DFT results

Task: estimate the HSE06 result for Te4VW [R3m] (same cell size and shape as WMoTe4).
Answer: magnetic moment 0.17 Bohr magnetons per atom

Task: estimate the r2SCAN with spin–orbit coupling result for Au2Mn2Pd7 [Imm2].
Answer: magnetocrystalline anisotropy constant 0.83 MJ/m³ and anisotropy energy E_ani 0.45 meV per magnetic atom

Q: What does r2SCAN give for IrTa4W3 [Pmmm]?
A: The ε1 at 633 nm is -5.1 and the imaginary relative permittivity (2nk) at 633 nm is 29.

Q: What does r2SCAN+U give for CrInO6Sb [P42nm]?
A: The absolute local spin moment on Cr including SOC is 1.78 μB and the total spin magnetic moment with spin-orbit coupling is 2.00 μB per formula unit.

Task: estimate the r2SCAN result for PdScSn2 [I4/mmm].
Answer: Sc 3d PDOS at EF (states/eV/Sc atom) 0.74, Pd 4d PDOS at EF (states/eV/Pd atom) 0.24, Sn 5s PDOS at EF (states/eV/Sn atom) 0.081 and Sn 5p PDOS at EF (states/eV/Sn atom) 0.38

Q: What does r2SCAN give for Y4Ag3Au [P4/mmm]?
A: The rigidity modulus is 31.5 GPa, the Young modulus is 83.3 GPa, the transverse contraction ratio is 0.32, the mass density is 7.70 g/cc, the bulk modulus (K) is 77.5 GPa and the elastic anisotropy index Aᵁ is 0.06.

In experiments on O2Sn (rutile, P42/mnm), the highest zone-centre phonon is 782 cm⁻¹ (single crystal, B2g, Raman active).
Task: estimate the PBEsol result for O2Sn [P1] (remark: without LO-TO splitting).
Answer: top zone-centre optical mode 839 1/cm

Q: What does r2SCAN+rVV10 give for amorphous La2O3–SiO2 (56.2 mol% La2O3, 43.8 mol% SiO2) (remark: a learned potential made the glass)?
A: The ρ is 5.484 g/cc, the Young modulus is 78.434 GPa, the avg. CN of cations is 6.137, the average bond length is 2.340 angstrom and the energy of formation from the elements is -3.575 eV/atom.

Q: What does r2SCAN give for N2SiTi4 [P63/mmc]?
A: The average volume per atom is 12.3 A^3/atom.

Q: What does HSE06 with spin–orbit coupling give for In0.6875Al0.3125As0.75Sb0.25/GaAs0.125Sb0.875 on GaAs0.125Sb0.875(001)?
A: The CBM of GaAs0.125Sb0.875 relative to In0.6875Al0.3125As0.75Sb0.25 is 0.315 eV, the VBM of In0.6875Al0.3125As0.75Sb0.25 relative to GaAs0.125Sb0.875 is -0.411 eV, the theoretical band gap of In0.6875Al0.3125As0.75Sb0.25 is 0.667 eV and the theoretical band gap of GaAs0.125Sb0.875 is 0.570 eV.

Task: estimate the r2SCAN result for NaCuZnF6 [P-31c].
Answer: spontaneous magnetization 0.21 T

In the lab, Al2O3 (R-3c) shows a band gap of 9.0 eV (α (corundum), approximate value).
Task: estimate the TASK result for α-Al2O3.
Answer: theoretical bandgap energy 8.68 eV

In experiments on unstrained Ni (Fm-3m), the ordered moment is 0.62 μB (for Ni, neutron scattering).
Q: What does PBEsol give for hcp Ni [P63/mmc] (+1.5% uniaxial strain along [0001])?
A: The average DOS within approximately ±0.2 eV of the Fermi level is 1.960 states/eV per atom, the avg. Fermi velocity vF is 2.194 10⁵ m/s, the electron spin polarization in an energy window around EF is -82.73 %, the highest spin moment of any atom is 0.627 μB, the E_strained − E_unstrained is 2.027 meV atom⁻¹ and the σ_uniaxial (tensile > 0) is 4.625 GPa.

Task: estimate the r2SCAN with HSE06's shift result for amorphous Ge14Te36Se25S25 (at.%) (remark: a learned potential made the glass).
Answer: refractive index (1550 nm) 3.226

Q: What does TM give for a 2D sheet of HfSTe5Zr2 [Cm] (1 monolayer)?
A: The work function Φ is 4.90 eV.

Q: What does r2SCAN give for amorphous Sn55Zn30In15 oxide (remark: a learned potential made the glass)?
A: The zero-frequency dielectric constant is 15.788.